Simulation summary

Task: estimate the r2SCAN meta-GGA result for NaSnN in P63mc.
Answer: ordinary index of refraction no (E ⊥ c) 2.893 and refractive index for light polarized along the c axis 2.306

Q: What does r2SCAN meta-GGA give for beta2-Na2ThF6?
A: The ordinary index of refraction no (E ⊥ c) is 1.496 and the refractive index for light polarized along the c axis is 1.543.

Q: What does r2SCAN and r2SCAN+rVV10 give for Ca4BiSbO in I4mm, no. 107?
A: The ordinary index of refraction no (E ⊥ c) is 2.894 and the refractive index for light polarized along the c axis is 2.781.

Q: What does r2SCAN and r2SCAN+rVV10 give for BaAg2HfSe4 in I222, no. 23?
A: The refractive index for polarisation parallel to the a-axis is 2.663, the refractive index for polarisation parallel to the b-axis is 2.625 and the refractive index for light polarized along the c axis is 2.551.

Q: What does r2SCAN meta-GGA give for Ti2FeNiSb2 in R3m, no. 160?
A: The ordinary index of refraction no (E ⊥ c) is 4.524 and the refractive index for light polarized along the c axis is 4.490.

Task: estimate the r2SCAN meta-GGA result for Ti3Pd4Sb4 in I-42m, no. 121.
Answer: ordinary index of refraction no (E ⊥ c) 4.509 and refractive index for light polarized along the c axis 4.467

In experiments on SiC (P63mc), the refractive index is 2.5513 (in the basal plane, Cauchy fit to minimum-deviation data) and the refractive index is 2.6161 (along c, Cauchy fit to minimum-deviation data).
Task: estimate the r2SCAN meta-GGA result for 2H-SiC in P63mc.
Answer: ordinary index of refraction no (E ⊥ c) 2.544 and refractive index for light polarized along the c axis 2.610

Q: What does r2SCAN and r2SCAN+rVV10 give for AgInGeS4 in I-4, no. 82?
A: The ordinary index of refraction no (E ⊥ c) is 2.399 and the refractive index for light polarized along the c axis is 2.398.

Q: What does r2SCAN and r2SCAN+rVV10 give for wurtzite MgTe?
A: The ordinary index of refraction no (E ⊥ c) is 2.219 and the refractive index for light polarized along the c axis is 2.241.

Q: What does r2SCAN meta-GGA give for CuBSeS in I212121?
A: The refractive index for polarisation parallel to the a-axis is 2.860, the refractive index for polarisation parallel to the b-axis is 2.928 and the refractive index for light polarized along the c axis is 2.881.

Q: What does r2SCAN and r2SCAN+rVV10 give for MgHgSeS in R3m?
A: The ordinary index of refraction no (E ⊥ c) is 2.632 and the refractive index for light polarized along the c axis is 2.438.

Task: estimate the r2SCAN and r2SCAN+rVV10 result for Ba2BiAlS5 in Cmc2_1, no. 36.
Answer: refractive index for polarisation parallel to the a-axis 2.528, refractive index for polarisation parallel to the b-axis 2.382 and refractive index for light polarized along the c axis 2.308